With r²SCAN, we obtain for TaW₄Ge₂Si [I4/mcm] a calculated bandgap of 0.00 eV.
With r²SCAN, we obtain for Be₃B₁₁C₂ [Cm] a calculated bandgap of 0.00 eV.
Calculations on cubic CsSnI3 [Pm-3m] with r²SCAN yield a calculated bandgap of 0.45 eV.
With GW (G₀W₀@r2SCAN), we obtain for Ba2LuSbO6 [Fm-3m] (start: r²SCAN) a calculated bandgap of 6.01 eV.
Calculations on KAuS2 [P4/mbm] with HSEsol yield a calculated bandgap of 2.04 eV.
With HSE, we obtain for LuCl₃ [Fm3̄m] a calculated bandgap of 3.55 eV.
With GGA-PBEsol, we obtain for WSiC₂ [P3m1] a calculated bandgap of 0.00 eV.
Calculations on K₃InP₂ [Ibam] with DD-r2SCANH with spin-orbit coupling yield a calculated bandgap of 2.10 eV.
Calculations on YZrN2 [I41/amd] with r²SCAN yield a calculated bandgap of 0.00 eV.
Calculations on W₂MoS₄Se₂ [Cm] with PBE+D3(BJ) yield a calculated bandgap of 0.80 eV.
With r2SCAN0, we obtain for cotunnite-type BaBrCl a calculated bandgap of 6.66 eV.
With HSE, we obtain for CsGaCl₄ [I4₁/a] a calculated bandgap of 5.85 eV.
With GGA-PBEsol, we obtain for AlBP₂ [P3m1] a calculated bandgap of 0.30 eV.
With HSE, we obtain for Cd₂Ga₅As₅I₄ [Imm2] a calculated bandgap of 0.74 eV.
Calculations on Li₂TaNbO₆ [R3̄] with GGA-PBE yield a calculated bandgap of 2.82 eV.
With r²SCAN, we obtain for Zr₅Ge₃B [C2/m] a calculated bandgap of 0.00 eV.
Calculations on NaLiTcO4 [Imma] with r²SCAN yield a calculated bandgap of 0.00 eV.
With r²SCAN, we obtain for Y4AsSe3 [I4/mmm] a calculated bandgap of 0.00 eV.
With revPBE, we obtain for NbWMo₂ [Fm3̄m] a calculated bandgap of 0.00 eV.
With DD-RSH-CAM with spin-orbit coupling, we obtain for CsCl-type TlBr [Pm-3m] a calculated bandgap of 2.23 eV. Measurements on it find a band gap of 2.68 eV (CsCl type).
Calculations on Ba₃CaPo₂S₃ [P6₃/mcm] with r²SCAN yield a calculated bandgap of 0.00 eV.
With GGA-PBEsol, we obtain for ordered Hg₀.₅Cd₀.₅S [P3m1] (same cell size and shape as HgZnS₂) a calculated bandgap of 0.26 eV.
Calculations on CuAu-ordered Ga2AsP [P-4m2] with HSE06@PBE yield a calculated bandgap of 1.57 eV. Measurements on Ga2AsP (alloy, F-43m) find a band gap of 2.0 eV (300 K).
Calculations on LuTa₂O₅N [C2] with GGA-PBE yield a calculated bandgap of 2.48 eV.
With PBE0, we obtain for LiPO2F2 [Pnma] a calculated bandgap of 8.52 eV.
With evGW0, we obtain for inverse spinel Zn2SnO4 [Imma] a calculated bandgap of 3.55 eV.
With HSE06@PBE, we obtain for GaBP₂ [P4̄m2] (+1% biaxial strain parallel to (001)) a calculated bandgap of 1.17 eV.
Calculations on cubic antiperovskite Ca₃SbN (start: r²SCAN) with GW (G₀W₀@r2SCAN) yield a calculated bandgap of 1.49 eV.
With r2SCAN+rVV10, we obtain for Cs2NaGaI6 [Fm-3m] a calculated bandgap of 0.57 eV.
Calculations on AgSbS₂ [Cmc2₁] with r2SCAN+rVV10 yield a calculated bandgap of 1.12 eV. Experimentally, AgSbS2 (miargyrite, monoclinic, Cc) has a band gap of 1.72 eV (powder, diffuse reflectance spectroscopy).
Calculations on Cu₂Mn₃Te₄ [P4̄2m] with HSE yield a calculated bandgap of 1.83 eV.
Calculations on Sn3Ir2Te3 [R-3] with HSE yield a calculated bandgap of 0.63 eV.